- Ni2Lu2GeSi (P-6m2): HSE06 density of states within about 0.2 eV of the Fermi level 0.492 states/eV per atom
- Sr2CaPd3Bi4 (P-4m2): r2SCAN+rVV10 absorption of a small sphere in water (400 to 700 nm) 18 μm²/μm³, absorption of a small sphere in water (700 to 1350 nm) 11 μm²/μm³
- Sc4GeTe3 (I4/mmm): r²SCAN absorption of a small sphere in water (400 to 700 nm) 15 μm²/μm³, absorption of a small sphere in water (700 to 1350 nm) 10 μm²/μm³
- SnCuAg2Se4 (I-42m): HSE06 (remark: doubtful: it includes the strain energy of another functional's geometry) formation energy -0.26 eV/atom
- ScLuTe2BrCl (Pmm2), -1.5% biaxial strain in the (001) plane: HISS calculated band gap 1.48 eV
- Ca4Au5Zn2 (P2/m): r²SCAN reflectance (450 nm) 57 %, reflectance (550 nm) 57 %, reflectance (633 nm) 60 %, reflectance (650 nm) 61 %
- C15H15NO2 (P-1): r2SCAN+rVV10 shear modulus 6.0 GPa, Young's modulus 15.6 GPa, Poisson ratio 0.31, density 1.42 g/cm³, hydrostatic bulk modulus 12.5 GPa, universal anisotropy index 4.7
- La2NiIr3Al4 (P-4m2): r²SCAN plasma frequency 3.94 eV, rms Fermi velocity 4.43 ×10⁵ m/s, resistivity times mean free path 14.5 ×10⁻¹⁶ Ω m², lowest plasma frequency 3.18 eV, highest plasma frequency 4.26 eV, resistivity times mean free path along best axis 12.1 ×10⁻¹⁶ Ω m²
- Al6Cu3Mn (P3m1): HSE06 density of states within about 0.2 eV of the Fermi level 0.213 states/eV per atom, spin polarisation near the Fermi level -16.99 %, largest spin moment on one atom 3.175 μB
- caesium uranyl chloride (Cs2UO2Cl4) (C2/m), +3% biaxial strain in the (010) plane: r²SCAN lattice constant a 12.37 Å, lattice constant b 7.550 Å, lattice constant c 6.055 Å, density 4.056 g/cm³, mean distance to the nearest neighbour 2.548 Å, shortest distance from Cs to its first shell of neighbours 3.430 Å; vs lab value: Cs2UO2Cl4 (C2/m): a = 11.829, b = 7.648, c = 5.781 Å (single crystal, 100 K, single-crystal X-ray diffraction, on the paper's own axes)
- C27H29NO6S (P1): r2SCAN+rVV10 shifted to the HSE06 gap refractive index at 589 nm (nearly perpendicular to the ac plane) 1.69, refractive index at 589 nm (at 26° from a) 1.73, refractive index at 589 nm (at 18° from c) 1.80
- FeNiPt (Amm2): r²SCAN elastic constant (C11) 284 GPa, elastic constant (C12) 187 GPa, elastic constant (C13) 168 GPa, elastic constant (C22) 283 GPa, elastic constant (C23) 182 GPa, elastic constant (C33) 274 GPa
- C2H6Cd (P21/c), at 4 GPa: PET-OMAD-S+D3(BJ) (machine-learned potential) (remark: without LO-TO splitting) highest zone-center phonon frequency 3104 cm-1
- AuLaBaTe2S (Cmcm): r2SCAN with spin–orbit coupling (remark: The undoped crystal's own electrons and holes change the coefficient by 10 μV/K or more up to 10¹⁸ per cm³ at 900 K, and the second set's often at heavier doping and lower temperature too. Those values hang on the gap, and on giving electrons and holes the same relaxation time. r2SCAN usually makes a gap too narrow) undoped carriers of each sign (600 K) 1.9e+15 per cm³, undoped carriers of each sign (900 K) 1.3e+17 per cm³
- brunogeierite (iron(II) orthogermanate): rev-vdW-DF2 net magnetic moment 1.14 μB/atom
- AuCuSe2 (C2/m): r2SCAN+rVV10 field gradient Vzz (Cu) -1.49 ×10²¹ V/m², field gradient's asymmetry (Cu) 0.87, quadrupole coupling size (Cu) 7.93 MHz, highest NQR line (Cu) 4.44 MHz, field gradient Vzz (Se) 12.3 ×10²¹ V/m², field gradient's asymmetry (Se) 0.13